First-principles data

C4H9CaCl2N3O11 (P-1) by r²SCAN+rVV10 shifted to the HSE06 gap → static refractive index n(0) 1.66, ion-clamped dielectric constant 2.74, RI at 589 nm 1.68, birefringence Δn at long wavelengths 0.219, birefringence (λ = 589 nm) 0.247, Abbe value 36
NaTlTcCl6 (P-31c) by r²SCAN+rVV10 → sodium electric field gradient (Vzz) 0.37 ×10²¹ V/m², asymmetry parameter of the electric field gradient at Na 0.01, unsigned quadrupole coupling constant (QCC) of Na 0.930 MHz, Na NQR frequency ν_NQR (highest line) 0.465 MHz, thallium electric field gradient (Vzz) -1.42 ×10²¹ V/m², asymmetry parameter of the electric field gradient at Tl 0.06
alpha-MnAs by SCAN → spin magnetic moment μS on the manganese atom 3.69 μ_B, spin magnetic moment μS on the arsenic atom 0.22 μ_B [experiment: ordered moment = 3.3 μB (for Mn, at 4 K, by neutron diffraction), ordered moment = 0.23 μB (NiAs type, for As, induced, antiparallel to Mn moment, neutron diffraction)]
RaPb2BrF5 (P4/nmm) by r2SCAN meta-GGA → radium electric field gradient (Vzz) -5.55 ×10²¹ V/m², asymmetry parameter of the electric field gradient at Ra 0.00, bromine electric field gradient (Vzz) -3.03 ×10²¹ V/m², asymmetry parameter of the electric field gradient at Br 0.00, unsigned quadrupole coupling constant (QCC) of Br 22.6 MHz, Br NQR frequency ν_NQR (highest line) 11.3 MHz
amorphous Nb2O5/Bi2O3-doped TiO2 (11.5 mol% Nb2O5 and 3.4 mol% Bi2O3) by r²SCAN+rVV10 (remark: a learned potential made the glass) → electronic dielectric constant 5.41, static relative permittivity 29.8
chalcopyrite ZnSnP2 (I-42d), self-trapped electron by r2SCAN meta-GGA (remark: no self-trapped carrier was found) → EST 0.00 eV
Sr2Mg17 (R-3m) by r2SCAN meta-GGA → average QTAIM atomic volume of Sr 23.8 Å^3, average QTAIM atomic volume of Mg 20.9 Å^3
Ni3Ag2PtCu9 (Cm) by DFT (PBEsol) → ΔEf 0.1 eV atom⁻¹
NbWMn4 (P-3m1) by r2SCAN meta-GGA → largest magnetic moment from the spin density integrated over an atomic sphere 2.86 μ_B
FeNiF6 (R-3) by PET-OMat-S (machine-learned potential) → compression modulus 43 GPa
TiNb5C3 (R3) by r2SCAN meta-GGA → density of states N(E) averaged over approximately EF ± 0.4 eV 0.547 states/eV per atom
Td-TaIrTe4(001)/tetragonal CdZnTe2(100) [zincblende (110)] junction by r²SCAN+rVV10 (remark: this method failed a lab check: work of separation) → separation work 0.22 J/m2
calcite-type CrBO3(10-14) surface, O termination above CrBO, from the bulk band edges by HSE06 hybrid DFT → VBM depth below vacuum 7.9 eV
K5Au4Cd4 (I4/m) by r2SCAN meta-GGA → ρ 6.08 g/cm^3, energy relative to the most stable decomposition products 46 meV atom⁻¹, atomization energy per atom 1.95 eV atom⁻¹, DOS at EF 0.32 per eV per atom
Sc5RuAl4 (P4/mmm) by r2SCAN meta-GGA → mean imaginary part of the interband dielectric function from 800 to 2500 nm 20
Hf2PdPtSn2 (Pm) by r²SCAN shifted to the HSE06 gap → static refractive index n(0) 3.97, ion-clamped dielectric constant 15.7, RI at 589 nm 6.08, birefringence Δn at long wavelengths 0.002, birefringence (λ = 589 nm) 0.142, photon energy hν at the 1 per micron onset of direct absorption 1.82 eV
C9H16O4 (P-1) by r²SCAN+rVV10 → electron m* (∥ c) 4.8 m0, electron effective mass me* (6° off the b-axis) 37 m0
trigonal IrGe4(10-11)/rock-salt NbN(100) junction by r²SCAN+rVV10 → separation work 1.76 J/m2, shortest nearest-neighbor distance across the interface 2.15 Å, Φ(IrGe4) − Φ(NbN) 1.50 eV
SrTiN2 (P4/nmm) by r2SCAN meta-GGA → centre wavenumber of the strongest Raman band 824 cm⁻¹, percentage share of the strongest Raman line in the spectrum's area 33, Raman efficiency dS/dΩ of the most intense line 2000 ×10⁻⁹ per cm per sr, total Raman scattering efficiency S 5900 ×10⁻⁹ per cm per sr, mean ε∞ 7.26
InGaZnO4 (P2/m), Zn_Ga–V_Ga pair, ordered arrangement of the alloy atoms by r2SCAN meta-GGA (remark: the host may rearrange around Zn_Ga–v_Ga(-1); the host may rearrange around v_Ga(0); v_Ga can rearrange into a lower defect) → complex binding energy for Zn_Ga¹⁻ + V_Ga⁰ -> (Zn_Ga–V_Ga)¹⁻ (> 0 is attractive) 0.26 eV
ZnFe(O2)F5 (Imma) by r²SCAN+U → K/G 1.64, compressional wave velocity 4.41 km s⁻¹, vt 2.56 km s⁻¹, average speed of sound 2.84 km s⁻¹, characteristic Debye temperature Θ 354 K, κL,min 0.93 W/m-K
IrPdSi (Pnma) by r2SCAN meta-GGA → shortest Ir–Si distance 2.34 Å, shortest Pd–Si distance 2.47 Å
FeAlF5 (Immm) by HSE06 hybrid DFT → lowest optical-branch frequency at the BZ center (negative for an imaginary mode) 53.33 cm⁻¹
CaIn2C2 (P-3m1) by r2SCAN meta-GGA → cell volume per atom 17 Å^3/atom
Ca3In2O6 (Pmc21) by a hybrid's calculation of manganese's light (HSE06 ΔSCF on r²SCAN+U's structure, scaled to measurement) → Mn²⁺ emission energy 1.884 eV
InAs/Al0.5Ga0.5Sb interface on GaSb(001) by HSE06 with spin–orbit coupling → conduction-band edge of Al0.5Ga0.5Sb above that of InAs 1.295 eV, valence-band edge of InAs above that of Al0.5Ga0.5Sb -0.373 eV, theoretical energy gap of InAs 0.263 eV, theoretical energy gap of Al0.5Ga0.5Sb 1.184 eV
SrCu2O3 (Cmmm) by r2SCAN meta-GGA → mean atoms-in-molecules (AIM) charge on Sr 1.60 e, mean atoms-in-molecules (AIM) charge on Cu 1.05 e, mean atoms-in-molecules (AIM) charge on O -1.23 e
amorphous ZrO2-Ta2O5-SiO2-Y2O3 (19.5 mol% SiO2, 15.2 mol% Ta2O5 and 6.7 mol% Y2O3, balance ZrO2) by r²SCAN+rVV10 (remark: a learned potential made the glass) → harmonic phonon specific heat at 100 K 0.163 J/g·K, harmonic phonon specific heat at 150 K 0.250 J/g·K, harmonic phonon specific heat at 200 K 0.318 J/g·K, harmonic phonon specific heat at 250 K 0.369 J/g·K, harmonic phonon specific heat at 300 K 0.408 J/g·K, harmonic phonon specific heat at 400 K 0.459 J/g·K
C14H10N2O4W (C2/c) by r²SCAN+rVV10 → ΔEf -0.2 eV atom⁻¹
HfNbAl2(112) surface (I4/mmm) by r2SCAN meta-GGA → E_vac − EF 4.4 eV
Ir2Sn3 (P-3m1), (0001) surface by r2SCAN meta-GGA → E_vac − EF 4.6 eV
Ti2V3Ru (P63/mmc) by r2SCAN meta-GGA → width of the hyperbolic region 0.00 eV, mean imaginary part of the interband dielectric function from 800 to 2500 nm 60